DFT results

rVV10 run on HfTe6Ti2 (space group P-31m), -1% biaxial strain parallel to (0001) finished: volume = 28.8 Å^3/atom
r2SCAN meta-GGA run on Ag4Pd2Sr3 (space group C2/m) finished: reflectivity (450 nm) = 48 %, reflectivity (550 nm) = 55 %, reflectivity (633 nm) = 56 %, reflectivity (650 nm) = 56 %
r²SCAN with HSE06 band edges run on BaAl4O7 (space group Pmn21), Si on Al's site, site 4b at 0.12 0.68 0.48, in the growth that favours it most finished: E_f(q = +1, E_F = E_VBM) = -4.22 eV, E_f(q = -1, E_F = E_VBM) = 7.18 eV
r2SCAN meta-GGA run on CSc15Si9 (space group P6_3mc) finished: E_f = -0.83 eV/atom
r2SCAN meta-GGA run on LiNaNb2O4 (space group P-3m1), temp. 600 K finished: median heat-carrier speed in the least thermally conductive direction = 3.3 km s⁻¹, median τ of heat-carrying phonons along the direction of lowest κ = 6.2 ps
r2SCAN meta-GGA run on BaCuTe3Y (space group Cmcm) finished: temperature coefficient of the band gap at 300 K = 0.01 meV/K, zero-point motion correction to the bandgap = -33 meV, E_g(300 K) − E_g(static lattice) = -25 meV, change in band gap from 0 to 300 K = 8 meV, directionally averaged high-frequency permittivity = 8.10
r²SCAN+SOC run on C22H10N8PtS8 (space group P-1) finished: valence-band spin-splitting energy = 0.00 meV, spin-splitting coefficient α_VB = 0.00 eV Å, energy separation of the spin-split conduction bands = 0.00 meV, conduction-band spin-splitting coefficient α = 0.00 eV Å
r²SCAN+U run on FeGa2O8Te (space group Cmmm) finished: mean Bader atomic volume of iron = 7.2 Å3, mean Bader atomic volume of gallium = 6.9 Å3, mean Bader atomic volume of tellurium = 8.3 Å3, mean Bader atomic volume of oxygen = 11.8 Å3
r2SCAN meta-GGA run on GaRhZn (space group C2/m) finished: spectral extent of optical hyperbolicity = 0.00 eV, average imaginary part of the interband relative permittivity (800–2500 nm) = 34
HSE06+SOC run on double perovskite Ba2BiO6Y, electrons in the conduction band finished: maximum power factor per unit relaxation time (PF/τ) at 300 K = 11 ×10¹⁰ W/(m K² s), maximum power factor per unit relaxation time (PF/τ) at 600 K = 29 ×10¹⁰ W/(m K² s), maximum power factor per unit relaxation time (PF/τ) at 900 K = 48 ×10¹⁰ W/(m K² s)
r²SCAN+U shifted to the HSE06 gap run on Fe2LiNaO12Si4 (space group C2) finished: static refractive index n(0) = 1.75, ion-clamped dielectric constant = 3.05, n(589 nm) = 1.78, Δn (long-wavelength limit) = 0.032, Δn at 589 nm = 0.041, reciprocal dispersive power = 30
HSE06+SOC run on Ba3Hf2S7 (space group I4/mmm) finished: intrinsic a-axis conductivity per unit relaxation time (σ_a/τ) at T = 900 K = 0.0019 ×10¹⁸ per Ω m s, σ_cc/τ at zero doping and T = 900 K = 0.00013 ×10¹⁸ per Ω m s
HSE06+SOC run on CuMgP (space group Pnma), holes finished: thermoelectric power at 900 K and a carrier density of 1e+18 cm⁻³ = 33 μV/K, thermoelectric power at 900 K and a carrier density of 1e+19 cm⁻³ = 320 μV/K, thermoelectric power at 900 K and a carrier density of 1e+20 cm⁻³ = 233 μV/K, thermoelectric power at 900 K and a carrier density of 1e+21 cm⁻³ = 85 μV/K
HSE06 hybrid DFT run on rock-salt InP (space group Fm-3m), -2.25% uniaxial deformation along [111] finished: computed bandgap energy = 0.00 eV [experiment: unstrained InP (phase not stated): band gap 1.35 eV (direct, approximate)]
HSE12+SOC run on Hf3Ta2NbC6 (space group P-3m1), on the lattice of Ti3Ta2NbC6 finished: computed bandgap energy = 0.00 eV
r2SCAN meta-GGA run on BaMg2Rh (space group Cmcm) finished: spectral extent of optical hyperbolicity = 0.00 eV, average imaginary part of the interband relative permittivity (800–2500 nm) = 28
LAK run on Sn2ZnN (space group P63/mmc) (remark: doubtful: it includes the strain energy of another functional's geometry) finished: E_f = 0.58 eV/atom
r2SCAN meta-GGA run on Cu3MnPt4 (space group I4/mmm) finished: d(log moment)/d(log volume) = 0.48, inverse volume compressibility = 202 GPa
r2SCAN meta-GGA run on Cu2LaSi2Sr(01-12) (space group P-3m1), Cu-terminated, with Si beneath finished: outward relaxation of surface Cu atoms relative to the slab center = -0.22 Å
r2SCAN meta-GGA run on Ni6Sb (space group R-3m) finished: spectral extent of optical hyperbolicity = 0.00 eV, average imaginary part of the interband relative permittivity (800–2500 nm) = 42
DFT (PBEsol) run on TiPt2CoGe2 (space group P-6m2), at 3 GPa finished: volume change = -1.548 %
r²SCAN+rVV10 with HSE06 band edges run on Al2Ca5Sb6 (space group Pbam), V_Sb, 4h position, fractional coordinates 0.02, 0.4, 0.5, optimal growth conditions for forming this defect finished: defect formation energy at mid-gap = 1.08 eV
r2SCAN meta-GGA run on Ag5In2 (space group Cccm) finished: imaginary part of the dielectric constant due to interband transitions at 0.5 eV = 102, imaginary part of the dielectric constant due to interband transitions at 0.75 eV = 60, imaginary part of the dielectric constant due to interband transitions at 1 eV = 26, imaginary part of the dielectric constant due to interband transitions at 1.25 eV = 14, imaginary part of the dielectric constant due to interband transitions at 1.5 eV = 11, imaginary part of the dielectric constant due to interband transitions at 2 eV = 11
MACE-MPA-0 (a learned potential that was trained on PBE), at its own relaxed structure and not DFT's run on Y5Sn3 (space group P63/mcm) finished: E_f = -0.77 eV/atom [experiment: formation enthalpy -582.4 kJ/mol (calorimetry)]